At the r²SCAN level, Ba5Ir5Ga intermetallic in Amm2, No. 38 shows a mass density of 8.86 g/cc, an atomisation energy per atom of 4.75 eV per atom and a DOS at EF of 0.43 per eV per atom. According to HSE06@PBE, Bi1 Na2 O6 Sb1 in R3, No. 146 (+2% biaxial strain in the (0001) plane, other dimensions held) has a calculated minimum direct band gap of 2.691 eV. According to r²SCAN, NaPt2In intermetallic in Fm-3m, No. 225 has a mass density of 12.92 g/cc, an atomisation energy per atom of 4.07 eV per atom and a DOS at EF of 0.45 per eV per atom. At the GGA-PBEsol level, zinc-blende cadmium(II) selenide shows a polycrystalline shear modulus in the Voigt-Reuss-Hill approximation of 15.35 GPa, a modulus of elasticity (Hill average) of 41.87 GPa, an elastic stiffness coefficient c11 of 62.79 GPa, an elastic stiffness coefficient c12 of 45.31 GPa and an elastic stiffness coefficient c44 of 22.38 GPa. Experimentally, CdSe (F-43m) has a Young's modulus of 53 GPa (film, on GaSb (211)B substrate, nanoindentation). Experimentally, CdSe (P63mc) has a shear modulus of 15.3 GPa. At the GGA-PBEsol level, tantalum(V) oxide in Cmmm, No. 65 (+2% uniaxial strain along [010]) shows a lowest Γ-point phonon frequency excluding acoustic modes (imaginary reported as negative) of 37.89 1/cm. According to GGA-PBE, V3O2N in P4/mmm has a mass density of 5.48 g/cc, an energy relative to competing phases of 154 meV/atom, an atomisation energy per atom of 6.18 eV per atom and a DOS at EF of 0.24 per eV per atom. At the r2SCAN+U level, Ba1 Fe1 O6 Ra1 Te1 in I-4m2, No. 119 shows a calculated lowest direct bandgap of 1.63 eV. At the r²SCAN level, rock-salt titanium(III) nitride in Fm-3m, No. 225 shows a density of states within about 0.2 eV of the Fermi energy of 0.407 states/eV per atom, an average band velocity magnitude at EF of 7.313 10⁵ m/s, a direction-averaged Drude plasma frequency of 7.861 eV and a direction-averaged ρλ of 6.006 10⁻¹⁶ Ω m². In the lab, it shows a plasma energy of 7 eV. According to r²SCAN, Mo3B4 (molybdenum boride) in Immm, No. 71 has an atomic volume of 9.6 Å³/atom. According to r2SCAN+U, O9 P2 V1 Zn2 in I4cm, No. 108 has a maximum on-site magnetic moment of 0.72 μ_B, a volume magnetization μ0M of 0.00 T and an energy advantage of parallel spin alignment over the best alternative arrangement of -1 meV per magnetic atom. In the lab, it shows an ordered moment of 0.66 μB (for V, 1.5 K, neutron powder diffraction). At the PBEsol+DMFT at 600 K with a fixed double counting, paramagnetic level, Li2NbCoAs2 (lithium niobium cobalt arsenide) in P-4m2, No. 115 (double counting: fixed, kelvin: 600) shows a DMFT gap in the paramagnetic phase of 0.0 eV, a mass renormalisation factor within DMFT of 1.5, a coefficient of the T-linear electronic heat capacity per formula unit in DMFT of 11.4 mJ/(mol K²), a largest dynamically screened local magnetic moment along a single axis in the paramagnetic phase (DMFT) of 0.5 μ_B and a max. local √⟨m_z²⟩ (DMFT) of 1.73 μ_B. According to r²SCAN, Be2PdS3 (beryllium palladium sulfide) in P-4m2, No. 115 has an atomic volume of 15.9 Å³/atom. According to vdW-DF-cx, β-gallium monosulfide has a mass density of 3.91 g/cc and an energy relative to competing phases of -85 meV/atom. In experiments on it, the density is 3.86 g/cm³ (hexagonal (lamellar)). At the r²SCAN level, RbNb3S6 (rubidium niobium sulfide) in P-3m1, No. 164 (wavelength: 555, thickness: 200) shows a lowest principal plasma energy of 0.02 eV, a plasma frequency anisotropy ωp,mid/ωp,max along the principal axes of 1, a R(555 nm) of 21 %, a localized surface plasmon resonance quality factor −ε1/ε2 at 555 nm of 0.00, a lightness L* of 54 and an a* of -2. According to r²SCAN, TlAgF6 (thallium silver fluoride) in P42_12, No. 90 has a formation energy per atom of -1.55 eV per atom. According to r²SCAN, AgMgAlO3 in R3m has a formation energy per atom of -2.33 eV per atom. According to r²SCAN, Ta2FeCAs in Cmcm has a mass density of 12.19 g/cc, an atomisation energy per atom of 6.62 eV per atom and a DOS at EF of 0.531 per eV per atom. According to GGA-PBE, CrTa3O6 (chromium tantalum oxide) in P6_3/mcm, No. 193 has a mass density of 9.92 g/cc, an energy relative to competing phases of 203 meV/atom, an atomisation energy per atom of 6.93 eV per atom and a DOS at EF of 0.04 per eV per atom. At the HSE06@PBE level, Cl9 K3 Sb2 in P321, No. 150 (-3% biaxial strain in the (0001) plane) shows a calculated VBM–CBM gap of 3.03 eV. At the r²SCAN level, Mn7Ir6 intermetallic in I4/mmm, No. 139 shows a mass density of 14.37 g/cc, an atomisation energy per atom of 5.48 eV per atom and a DOS at EF of 0.473 per eV per atom. According to PBEsol+DMFT at 600 K with a fixed double counting, MnFeCo2 intermetallic in Fm-3m, No. 225 (double counting: fixed, kelvin: 600) has a proportion of states on the magnetic ions at the poorer edge of the DMFT band gap, defined as 0 if the gap is absent or set by a broad band of 0.0 %. According to optB88-vdW, a free-standing 2D crystal of Bi1 Sb1 Te3 in P2/m, No. 10 (1 layer) (remark: doubtful: it includes the strain energy of another functional's geometry) has a cleaving energy of 0.32 J m⁻². According to MACE-MPA-0 (machine-learned potential), NbMo intermetallic in P4/mmm, No. 123 (3 + 3 superlattice) has an atomic volume of 16.9 Å³/atom. At the r²SCAN level, Ca2 Cl3 Cu1 K1 O2 in Pmma, No. 51 shows a calculated lowest direct bandgap of 1.20 eV. At the HSE level, Ag3AuBr4 (silver gold bromide) in Pm-3m, No. 221 shows a calculated lowest direct bandgap of 2.88 eV. According to r2SCAN+rVV10, PbAl2S4 in I-4 has a mass density of 3.91 g/cc, an energy relative to competing phases of 54 meV/atom and an atomisation energy per atom of 4.35 eV per atom. Experimentally, PbAl2S4 (tetragonal) has a density of 4.05 g/cm³ (X-ray density). At the GGA-PBEsol level, AuCu3-type YIn3 in Pm-3m (+1% biaxial strain in the (001) plane, other dimensions held) shows an ab-plane ρ × λ of 11.47 10⁻¹⁶ Ω m², a product of resistivity and electron mean free path along the c direction of 10.16 10⁻¹⁶ Ω m², an E_strain of 2.239 meV/atom and a half-trace of the in-plane stress tensor (compression negative) of 1.472 GPa. According to r2SCAN+U, O3-NaVO2 has a maximum on-site magnetic moment of 1.52 μ_B, a volume magnetization μ0M of 0.00 T and an energy advantage of parallel spin alignment over the best alternative arrangement of -45 meV per magnetic atom. In experiments on NaVO2 (C2/m), the ordered moment is 0.98 μB (powder, for V). According to HSE, K2CoPdF6 (potassium cobalt palladium fluoride) in P4/mmm, No. 123 has an electronic band gap at the HSE06 level of 3.54 eV. At the r²SCAN level, inverse perovskite Sc3InN shows a plasma energy ħω_p (r2SCAN) of 2.97 eV, an electrical resistivity of a square nanowire 8 nm wide at room temperature (r2SCAN) of 49.3 uOhm cm, a phonon-limited resistivity at 77 K from the Ziman formula (r2SCAN) of 1.61 uOhm cm, a r2SCAN relative temperature coefficient of the electron-phonon resistivity, d(ln ρ)/dT, at room temperature of 0.42 % per K, an electron momentum relaxation time at room temperature (Drude model) of 25.8 fs and a ρ_max/ρ_min over crystal directions in r2SCAN of 1. According to r2SCAN+U, GaCrWO6 (gallium chromium tungsten oxide) in P4_2nm, No. 102 has a formation energy per atom of -2.23 eV per atom. According to r2SCAN+rVV10, lead(II) squarate in I4/mcm, No. 140 has a net magnetic moment μ of 0.00 Bohr magnetons per atom.